The ionization energy of silver is 7.58 eV. In the gas phase, cadmium has an ionization energy of 8.99 eV as a free atom. The ionization energy of indium is 5.79 eV. The element tin has an ionization energy of 7.34 eV. The ionization energy of antimony is 8.61 eV. The ionization energy of tellurium is 9.01 eV. Iodine has an ionization energy of 10.45 eV. Xenon's ionization energy is 12.13 eV. The ionization energy of the cesium atom is 3.89 eV. The element barium has an ionization energy of 5.21 eV.